compound; symmetry; system; functional; remark; result; measured
Cu₂CdO₄; I4₁/a, tetragonal; -; r2SCAN + SOC; The undoped crystal's own electrons and holes change the coefficient by 10 μV/K or more up to 10¹⁹ per cm³ at 600 K and up to 10²⁰ at 900 K, and the second set's often at heavier doping and lower temperature too. Those values, of which some even have their sign reversed, hang on the gap, and on giving electrons and holes the same relaxation time. r2SCAN usually makes a gap too narrow. HSE06 gives these bands a gap of 1.76 eV; "σ/τ at zero doping and T = 300 K 3.2e-05 ×10¹⁸ per Ω m s; σ/τ at zero doping and T = 600 K 0.029 ×10¹⁸ per Ω m s; σ/τ at zero doping and T = 900 K 0.34 ×10¹⁸ per Ω m s"; -
Ca₄Ta₂O₉(103̄); P2₁/c, monoclinic; outermost layer Ca₂Ta₂O₅, subsurface O; DFT (r2SCAN); -; outward displacement of the outermost Ta atoms relative to the slab centre -0.23 angstrom; -
ScIr₃B₂; P6/mmm, hexagonal; neutral vacant Sc site (Va_Sc), under scandium-rich conditions; DFT (r2SCAN); Another defect let the crystal relax to a form that is 3 meV per atom lower, so the crystal may be unstable, though in a metal so small a gain may come from the sampling of k-points; formation energy 2.88 eV; -
LiB₁₃C₂; Imma, orthorhombic; -; DFT (r2SCAN); -; "energy above the convex hull 0.0 meV/atom; cohesive energy E_c 6.28 eV per atom; mass density 2.32 g/cm³"; -
Sc2Hf2N3; C2/m; -; DFT (r2SCAN); -; density of states at the Fermi energy 0.33 per eV per atom; -
Sc₂O₃(110)–Os(0001) interface; -; -; r2SCAN+rVV10; -; interfacial distance 1.83 angstrom; -
NH4CdBr3; Pnma; -; r2SCAN+rVV10; -; "m_e*[010] 0.29 m0; electron effective mass along [100] 0.36 m0; m_e*[001] 0.38 m0"; -
tetragonal tungstia; P4/ncc, tetragonal; -; r2SCAN+rVV10; -; volume per atom 13.3 Å³/atom; volume 13.74 Å³/atom (diffraction)
Ca₄PbSn; P4/mmm, tetragonal; -; DFT (r2SCAN); -; electron band mass 0.46 m0; -
BaSrRhIn; R3m, rhombohedral; -; r2SCAN+rVV10; -; volume per atom 38.1 Å³/atom; -
Ba3NiNb2O9; P-3m1; -0.75% uniaxial strain along [11-20]; PBEsol+DMFT; -; "largest persistent d-electron local moment in the paramagnet 1.867 μB; largest instantaneous d-shell magnetic moment 1.909 μB"; -
CuInGa; P4/nmm, tetragonal; -; DFT (r2SCAN); -; "plasma energy ħω_p 8.11 eV; √⟨v_F²⟩ 12.3 ×10⁵ m/s; product of resistivity and mean free path 9.49 ×10⁻¹⁶ Ω m²; minimum plasma frequency 7.87 eV; Drude plasma energy (maximum over directions) 8.24 eV; ρλ product along the best axis 9.25 ×10⁻¹⁶ Ω m²"; -
La₄AgZn; P4/mmm, tetragonal; -; DFT (r2SCAN); -; "Ag magnetic moment -0.03 μB; Zn magnetic moment -0.07 μB"; -
ScNiGa; Imma, orthorhombic; -; SevenNet-l3i5 (machine-learned potential); -; K_0 118 GPa; -
ErNiIn; P6̄2m, hexagonal; -; DFT (r2SCAN); -; "ħω_p 3.8 eV; v_F,rms 0.37 ×10⁶ m/s; logarithmic moment ω_ln of the Eliashberg function 11 meV; α²F(ω)/ω-weighted RMS phonon energy 13 meV; electron-phonon coupling constant λ times mean square phonon energy 95 meV²; phonon energy at which the cumulative electron-phonon coupling λ(ω) reaches half its total 11 meV"; -
SiGe (Ge content 15.625%)/SiGe (Ge content 18.75%), strained to Si₀.₇₅Ge₀.₂₅ (001); -; -; HSE06 + SOC; -; "CBM of Si₀.₈₁₂₅Ge₀.₁₈₇₅ relative to Si₀.₈₄₃₇₅Ge₀.₁₅₆₂₅ 0.0176 eV; VBM of Si₀.₈₄₃₇₅Ge₀.₁₅₆₂₅ relative to Si₀.₈₁₂₅Ge₀.₁₈₇₅ -0.0199 eV; theoretical band gap of Si₀.₈₄₃₇₅Ge₀.₁₅₆₂₅ 1.01 eV; theoretical band gap of Si₀.₈₁₂₅Ge₀.₁₈₇₅ 1.01 eV"; -
Ba₂Zn₃Ga; Fmmm, orthorhombic; -; DFT (r2SCAN); -; volume per atom 28.7 Å³/atom; -
AgSn2; Fm-3m; +1.6% biaxial strain in the (111) plane; PBEsol+D3(BJ); -; lowest zone-centre optic mode frequency (negative when imaginary) 105.7 cm⁻¹; -
orthorhombic yttrium molybdate; Pbcn, orthorhombic; -; DFT (r2SCAN); -; E_form -2.72 eV per atom; -
Y₂RuF₂(100); I4/mmm, tetragonal; 3.5 Å thin film; DFT (r2SCAN); -; density of states N(E) averaged over approximately E_F ± 0.2 eV 0.196 states/eV per atom; -
BaNi₂Ge₂; Cmcm, orthorhombic; -; DFT (r2SCAN); -; "imaginary part of the interband dielectric function at 3 eV 8.7; imaginary part of the interband dielectric function at 5 eV 6.5"; -
K₂Cu₂PaTe₄; C2/m, monoclinic; -; hybrid DFT (HSE06); -; theoretical min. direct gap 1.05 eV; -
Hf₆IrSe₂; P6̄2m, hexagonal; -; DFT (r2SCAN); -; "bandwidth of hyperbolic dispersion 0.00 eV; average imaginary part of the interband relative permittivity (800–2500 nm) 43"; -
Sc₄In₂O₉; P3̄, trigonal; -; DFT (r2SCAN); -; K_0 179 GPa; -
K3NbSe4; Pnma; W on Nb's site; r2SCAN+rVV10 with HSE06 band edges; -; "number of unpaired electrons in the +1 charge state 0.00; number of unpaired electrons in the 0 charge state 1; number of unpaired electrons in the -1 charge state 2"; -
Cs2RuCl4Br2; I4/mmm; -; AM05; -; volume per atom 31.7 Å³/atom; -
Sr4BiSbO; I4mm; -; hybrid DFT (HSE06); -; "high-frequency dielectric constant 7.51; optical index n 2.74; double refraction 0.085; below-bandgap Fresnel reflectance 0.217; electronic contribution to the polarizability 35.3 Å³ per formula unit"; -
CaAs₂O₆; P3̄1m, trigonal; native Ca interstitial (Caᵢ); r2SCAN with HSE06 band edges; further charges may be stable; "(2+/0) defect level above the top of the valence band 3.87 eV; (2+/0) defect level below the bottom of the conduction band 1.84 eV"; -
La₂Ni₃Ge₅; Ibam, orthorhombic; -; DFT (r2SCAN); -; E_form -0.69 eV per atom; -
natisite-type lithium vanadyl silicate; -; -; r2SCAN+U; -; volume per atom 9.9 Å³/atom; volume 9.98 Å³/atom (293 K, diffraction)
CsLiGd₂O₄; Cmcm, orthorhombic; -; DFT (r2SCAN); -; "K/μ 1.93; v_l 4.80 km s⁻¹; transverse sound velocity 2.66 km s⁻¹; average sound velocity 2.96 km s⁻¹; Debye temperature T_D 351 K; glass limit of κ_lat 0.89 W/(m·K)"; -
A7 P; R-3m; -; r2SCAN+rVV10; -; "R(450 nm) 59 %; R(550 nm) 61 %; R(633 nm) 62 %; R(650 nm) 62 %"; -